Q: What does r²SCAN+rVV10 give for orthorhombic BaCuScTe2Se in Cmcm, No. 63?
A: The rms displacement at 298 K (Sc, a) is 0.096 Å, the rms displacement at 298 K (Sc, b) is 0.099 Å, the rms displacement at 298 K (Sc, c) is 0.110 Å, the rms displacement at 298 K (Te, a) is 0.095 Å, the rms displacement at 298 K (Te, b) is 0.094 Å and the rms displacement at 298 K (Te, c) is 0.093 Å.

Task: estimate the r²SCAN+rVV10 with HSE06 band edges result for P-62m CaAgAs(10-10) on C2221 Y3TaO7(110).
Answer: valence offset (film less substrate) 4.07 eV

Task: estimate the WC result for Heusler Co2MnGa in Fm-3m.
Answer: magnetic moment 1.02 μB per atom
Measurements on Co2MnGa (Fm-3m) find a saturation moment per atom of 1 μB (L21 full Heusler, single crystal, SQUID magnetometry).

Q: What does r2SCAN give for KP4N7 in Pmn21?
A: The energy above hull is 0.0 meV/atom, the cohesive energy is 4.64 eV/atom and the density is 3.08 g/cm³.

Task: estimate the r2SCAN result for cubic TiMnRhSn in F-43m, No. 216 (lattice fixed to that of TiMnCoSn).
Answer: magnetic moment 0.00 μB per atom

Task: estimate the r²SCAN+rVV10 result for an ilmenite-type CaSnO3(10-14)/SrCN2(01-12) junction.
Answer: work of separation 1.13 J/m², shortest distance across 2.30 Å and interface dipole 1.57 eV

Q: What does r²SCAN+U give for orthorhombic CuPt3O6 in Cmmm, No. 65?
A: The permittivity at 633 nm (ε1) is 12 and the permittivity at 633 nm (ε2) is 8.7.

Task: estimate the r²SCAN+rVV10 result for P63/mmc CrSb(10-10) on Cmm2 V2MoO8(010) (remark: this method failed a lab check: work of separation).
Answer: work of separation 0.787 J/m²

Q: What does r²SCAN with HSE06 band edges give for an In antisite on the Rb site (In_{Rb}) in triclinic Rb2In2(Te4O10)(TeO3)2 in P-1, No. 2 (growth conditions most conducive to defect formation) (remark: further charges may be stable)?
A: The formation energy with Fermi level at valence band top (charge +2) is -0.90 eV, the formation energy with Fermi level at valence band top (charge +1) is 0.73 eV and the formation energy with Fermi level at valence band top (charge 0) is 2.47 eV.

Task: estimate the SG4 result for Lu5C in R-3m (on the lattice of Sc5C).
Answer: density of states within about 0.2 eV of the Fermi level 0.919 states/eV per atom

Task: estimate the r²SCAN with HSE06 band edges result for Ni3Sn4 on AlN(0001) (remark: this method failed its lab check).
Answer: electron barrier 2.49 eV and hole barrier 3.11 eV

Q: What does HSE06 give for SiC in C2/m (remark: without LO-TO splitting)?
A: The highest zone-center phonon is 976 cm⁻¹.
Measurements on SiC (3-layer polytype, F-43m) find a highest zone-centre phonon of 795 cm⁻¹ (Raman).

Q: What does r²SCAN with HSE06 band edges give for interstitial H (H_{i}) in trigonal Fr3Lu(PO4)2 in P-3m1, No. 164?
A: The transition level above valence band (+1/-1) is 4.35 eV and the transition level below conduction band (+1/-1) is 1.73 eV.

Task: estimate the DD-RSH-CAM result for rhombohedral GaAlN2 in R3m, No. 160.
Answer: calculated smallest direct gap 4.591 eV

Q: What does HSE06 give for cubic K2SnH6 in Fm-3m, No. 225?
A: The density is 2.370 g/cm³, the mean distance to the nearest neighbour is 2.106 Å, the lattice constant a is 8.285 Å and the mean distance from the Sn site to its 6 nearest neighbours is 1.868 Å.

Q: What does HSE06 without dispersion (on r²SCAN+U+rVV10's structures) give for trigonal Co2TaSbO6 in P-3, No. 147 (scheme: MBD-FI, parts: layers)?
A: The exfoliation energy in HSE06 without a dispersion term is -2.9 meV/Å².

Q: What does r²SCAN+rVV10 give for a Mo(110)/tetragonal ZrO2(100) junction?
A: The shortest distance across is 2.22 Å and the interface dipole is 1.94 eV.

Q: What does r2SCAN give for NiAs-type PtBi in P63/mmc, No. 194?
A: The width of hyperbolic range is 0.00 eV and the mean interband ε2 from 800 to 2500 nm is 34.

Q: What does r2SCAN give for tetragonal Hf2MnRh in P4/mmm, No. 123?
A: The elastic constant (C11) is 332 GPa, the elastic constant (C12) is 116 GPa, the elastic constant (C13) is 109 GPa, the elastic constant (C33) is 343 GPa, the elastic constant (C44) is 72.9 GPa and the elastic constant (C66) is 73.4 GPa.

Task: estimate the HSE06 result for monoclinic ZnV2O2F8 in C2/m, No. 12 (at a pressure of 1 GPa).
Answer: calculated smallest direct gap 5.176 eV

Q: What does r2SCAN give for hexagonal TaRu5 in P-62m, No. 189?
A: The plasma frequency is 4.93 eV, the rms Fermi velocity is 3.52 ×10⁵ m/s, the resistivity times mean free path is 7.66 ×10⁻¹⁶ Ω m², the lowest plasma frequency is 4.81 eV, the highest plasma frequency is 5.16 eV and the resistivity times mean free path along best axis is 7.06 ×10⁻¹⁶ Ω m².

Q: What does HSE06 give for monoclinic AgRhF5 in C2/c, No. 15?
A: The sizes of the largest moments within atomic spheres (Rh) is 0.53 μB.

Task: estimate the r2SCAN result for the neutral Mg vacancy (V_{Mg}) in B1 MgSe.
Answer: change of the net moment by a vacancy 0.00 μB

Task: estimate the r²SCAN with HSE06 band edges result for the Ga vacancy (V_{Ga}) in luzonite-type InGa3P4 (remark: further charges may be stable).
Answer: zero phonon line (hole capture at charge 0) 1.07 eV, relaxation energy (hole capture at charge 0) 0.38 eV, mean phonon energy (hole capture at charge 0) 19 meV, lower bound on the Huang Rhys factor (hole capture at charge 0) 19.8, classical barrier to nonradiative capture (hole capture at charge 0) 0.31 eV and emission peak if radiative (hole capture at charge 0) 0.69 eV

Task: estimate the r2SCAN result for orthorhombic Sc4ZnS2 in Cmcm, No. 63.
Answer: unscreened plasma energy of free electrons 2.59 eV, least unscreened plasma energy over polarisations 1.92 eV, lowest plasmon 12.82 eV, plasmonic quality −ε1/ε2 at 633 nm 0.07, sunlight absorbed by an opaque piece 50 % and daylight through a 10 nm film 38 %

Task: estimate the r²SCAN + SOC result for SrSnTa2O7 in I-4m2 (remark: The undoped crystal's own electrons and holes change the coefficient by 10 μV/K or more up to 10¹⁸ per cm³ at 600 K and up to 10¹⁹ at 900 K, and the second set's often at heavier doping and lower temperature too. Those values, of which some even have their sign reversed, hang on the gap, and on giving electrons and holes the same relaxation time. r2SCAN usually makes a gap too narrow. HSE06 gives these bands a gap of 1.33 eV).
Answer: undoped Seebeck coefficient with scattering by density of states (600 K) -470 μV/K and undoped Seebeck coefficient with scattering by density of states (900 K) -315 μV/K

Q: What does r2SCAN give for orthorhombic Pb2TiSnO6 in Pmm2, No. 25?
A: The formation energy is -2.05 eV per atom.

Task: estimate the PBEsol result for rhombohedral NaRhBr6 in R-3, No. 148.
Answer: volume 26.4 Å³ per atom

Q: What does r²SCAN+rVV10 give for a RbCl(110)/NaInS2(10-14) junction?
A: The work of separation is 0.310 J/m², the shortest distance across is 2.84 Å and the interface dipole is -1.06 eV.

Task: estimate the PBEsol+DMFT at 600 K, paramagnetic result for orthorhombic LaTiO3 (double counting: following, bands: pbesol, kelvin: 600).
Answer: paramagnet's gap by DMFT 0.0 eV, paramagnet's largest lasting local moment along one axis by DMFT 0.88 μB and largest instantaneous local moment along one axis by DMFT 1.32 μB
In the lab, LaTiO3 (orthorhombic perovskite, Pnma) shows a band gap of 0.2 eV (Mott gap).

Q: What does PBEsol give for TiZnCd2 in P4/mmm (on the lattice of TiZnIn2)?
A: The magnetic moment is 0.00 μB per atom.

Task: estimate the r2SCAN result for Mg2Rh5B3 in P4/mbm (remark: metallic, and in good metals electrons carry most of the heat).
Answer: longitudinal sound speed 5.92 km/s, transverse sound speed 2.51 km/s, mean sound speed 2.84 km/s, Debye temperature 373 K and minimum lattice thermal conductivity 1.2 W/(m K)